Calculations on VMoIr6 [Fm-3m] with PET-OMAD-S (machine-learned potential) yield an average linear thermal expansion coefficient at room temperature of 7.484 ppm/K, a macroscopic Grüneisen parameter at room temperature of 2.709, an isobaric heat capacity at room temperature of 193.36 J/(mol K) and a S_298.15 of 267.20 J/(mol K).
With DFT-r2SCAN, we obtain for monoclinic AlO4W [P2_1/c] an average linear thermal expansion coefficient at room temperature of 3.942 ppm/K, a macroscopic Grüneisen parameter at room temperature of 0.962, an isobaric heat capacity at room temperature of 110.22 J/(mol K) and a S_298.15 of 94.92 J/(mol K).
With DFT-PBEsol, we obtain for zircon-type O4SiTh an average linear thermal expansion coefficient at room temperature of 2.415 ppm/K, a macroscopic Grüneisen parameter at room temperature of 0.572, an isobaric heat capacity at room temperature of 106.32 J/(mol K) and a S_298.15 of 106.80 J/(mol K). In experiments on O4SiTh (I41/amd), the linear thermal expansion coefficient is 2.5 10⁻⁶/K (zircon structure, 298 to 773 K).
Calculations on rocksalt SY [Fm-3m] with DFT (LDA) yield an average linear thermal expansion coefficient at room temperature of 10.30 ppm/K, a macroscopic Grüneisen parameter at room temperature of 1.796, an isobaric heat capacity at room temperature of 46.60 J/(mol K) and a S_298.15 of 57.60 J/(mol K).
With DFT (LDA), we obtain for NaLi3H4 [Pm-3m] (remark: doubtful) an average linear thermal expansion coefficient at room temperature of 33.63 ppm/K, a macroscopic Grüneisen parameter at room temperature of 1.302, an isobaric heat capacity at room temperature of 127.20 J/(mol K) and a S_298.15 of 100.08 J/(mol K).
With DFT-PBEsol, we obtain for trigonal As2CaMg2 [P-3m1] an average linear thermal expansion coefficient at room temperature of 13.50 ppm/K, a macroscopic Grüneisen parameter at room temperature of 1.280, an isobaric heat capacity at room temperature of 117.70 J/(mol K) and a S_298.15 of 154.65 J/(mol K).
With PET-OMAD-S (machine-learned potential), we obtain for tetragonal AgGaS2 an average linear thermal expansion coefficient at room temperature of 6.123 ppm/K, a macroscopic Grüneisen parameter at room temperature of 0.695, an isobaric heat capacity at room temperature of 91.40 J/(mol K) and a S_298.15 of 137.32 J/(mol K). Experiment gives AgGaS2 (I-42d) a linear thermal expansion coefficient of 3.33 10⁻⁶/K (chalcopyrite, 301 K, average over axes, X-ray powder diffraction), a heat capacity of 97.6 J/(mol K) (292 K) and a standard entropy of 145.1 J/(mol K) (298 K, EMF).
Calculations on Cu2TlGaSe4 [I-4] with PET-OMAD-S (machine-learned potential) yield an average linear thermal expansion coefficient at room temperature of 9.181 ppm/K, a macroscopic Grüneisen parameter at room temperature of 0.974, an isobaric heat capacity at room temperature of 192.64 J/(mol K) and a S_298.15 of 320.72 J/(mol K).
With DFT-PBEsol, we obtain for Bi2O2Se [I4/mmm] an average linear thermal expansion coefficient at room temperature of 18.22 ppm/K, a macroscopic Grüneisen parameter at room temperature of 2.292, an isobaric heat capacity at room temperature of 116.50 J/(mol K) and a S_298.15 of 172.15 J/(mol K). When Bi2O2Se (I4/mmm) is measured, the linear thermal expansion coefficient is 28.2 10⁻⁶/K (along c, 298 to 398 K, X-ray diffraction) and the standard entropy is 179.9 J/(mol K) (298 K, temperature dependence of measured decomposition pressure).
With DFT-PBEsol, we obtain for delta-HfN an average linear thermal expansion coefficient at room temperature of 6.038 ppm/K, a macroscopic Grüneisen parameter at room temperature of 1.830, an isobaric heat capacity at room temperature of 40.02 J/(mol K) and a S_298.15 of 44.02 J/(mol K). In experiments on it, the linear thermal expansion coefficient is 6.9 10⁻⁶/K (293 to 1373 K, porosity 3.1%), the heat capacity is 40.4 J/(mol K) and the standard entropy is 45.2 J/(mol K) (cubic, 298 K).
Calculations on cubic RhSi2 [Fm-3m] with PET-OMAD-S (machine-learned potential) yield an average linear thermal expansion coefficient at room temperature of 7.220 ppm/K, a macroscopic Grüneisen parameter at room temperature of 1.464, an isobaric heat capacity at room temperature of 66.42 J/(mol K) and a S_298.15 of 74.07 J/(mol K).
With DFT-PBEsol, we obtain for hcp Mg [P6_3/mmc] an average linear thermal expansion coefficient at room temperature of 23.16 ppm/K, a macroscopic Grüneisen parameter at room temperature of 1.508, an isobaric heat capacity at room temperature of 24.49 J/(mol K) and a S_298.15 of 31.54 J/(mol K). As measured, it has a linear thermal expansion coefficient of 25.2 10⁻⁶/K (293 K, 99.8% Mg), a Grüneisen parameter of 1.46 (at normal volume (V/V0 = 1)), a heat capacity of 24.9 J/(mol K) (298.15 K, evaluated compilation) and a standard entropy of 32.51 J/(mol K) (298 K).